DFT results

GGA-PBEsol run on fluorite-type AuIn2 finished: crystallographic density Dx = 10.13 g cm⁻³, Fermi-level density of states = 0.34 per eV per atom; vs experiment: density 10.3 g/cm³
HSE06@PBE run on ordered W0.25Mo0.75S2 (Pmm2) finished: calculated bandgap energy = 1.37 eV
revPBE run on CrB-type nickel monoboride finished: density of states within about 0.2 eV of the Fermi energy = 0.288 states/eV per atom, average Fermi velocity = 4.710 10⁵ m/s
GGA-PBEsol run on tetragonal lanthanum vanadate, compare: elements finished: V0 (PBEsol) = 14.93 Å³/atom, PBEsol formation energy = -3.085 eV/atom; vs experiment: LaVO4 (P21/c): volume 13.91 Å³/atom (diffraction)
HSEsol run on KNdS2 (R-3m) finished: crystallographic density Dx = 3.80 g cm⁻³, decomposition energy (negative if stable) = -153 meV/atom
GGA-PBE run on D022 Ga3Hf finished: crystallographic density Dx = 9.30 g cm⁻³, decomposition energy (negative if stable) = -42 meV/atom, cohesive energy = 3.95 eV/atom, Fermi-level density of states = 0.27 per eV per atom
HSE run on 4H-strontium manganite finished: calculated lowest direct bandgap = 3.60 eV, crystallographic density Dx = 5.47 g cm⁻³, decomposition energy (negative if stable) = -21 meV/atom; vs experiment: SrMnO3 (4H hexagonal perovskite, P63/mmc): band gap 2.5 eV (film, UV-Vis transmission)
r²SCAN run on GeSbZr (P4/nmm), same cell size and shape as TiGeSb finished: density of states within about 0.2 eV of the Fermi energy = 0.277 states/eV per atom, direction-averaged Drude plasma frequency = 4.754 eV, Drude plasma frequency for light polarized in the basal plane = 5.550 eV, Drude plasma energy ħω_p along the c axis = 2.493 eV, direction-averaged resistivity scaling figure of merit (ρ0λ) = 17.39 10⁻¹⁶ Ω m², (ρλ)_ab = 12.79 10⁻¹⁶ Ω m²
GGA-PBE run on InO3Sc (R3c), same cell size and shape as InAlO3 (remark: without LO-TO splitting) finished: highest phonon wavenumber at q = 0 (without LO–TO splitting) = 774 1/cm
r²SCAN run on AlLiO4Si (C2221) finished: atomic volume = 11.5 Å³/atom; vs experiment: AlLiO4Si (Pna21): volume 11.54 Å³/atom (diffraction)
r²SCAN+rVV10 run on Na2CuBe3P3 (P63/mmc) finished: crystallographic density Dx = 2.79 g cm⁻³, cohesive energy = 3.58 eV/atom
r²SCAN run on KCaBe4As4 (Cmmm) finished: magnetic moment per atom = 0.00 μ_B/atom
r²SCAN run on B4GdIr4 (P42/n) (remark: the magnetic order is undecided) finished: largest atom-resolved magnetic moment = 7.01 Bohr magnetons, magnetisation μ0M = 0.00 T, magnitude of the spin polarisation of the Fermi-level density of states = 0.0 %, ferromagnetic stabilization energy relative to the lowest competing magnetic order = -3 meV per magnetic atom
r²SCAN+rVV10 with independent particles and HSE06's gap run on Cl6CoCs2Li (P-3m1), gap: HSE06, wavelength: 589, thickness: 500 finished: spread in the absorption edge across light polarizations = 0.04 eV, α at λ = 589 nm = 0.00 per μm, independent-particle electronic dielectric constant = 3.23, Abbe coefficient = 24.1
r²SCAN+rVV10 run on chalcopyrite silver aluminum telluride finished: mh* (harmonic average over directions) = 0.301 m_e
GGA-PBEsol run on Cs2TeI6 (Fm-3m), at 1.5 GPa finished: wavenumber of the lowest-lying optical phonon at the Brillouin zone centre (negative if imaginary) = 15.25 1/cm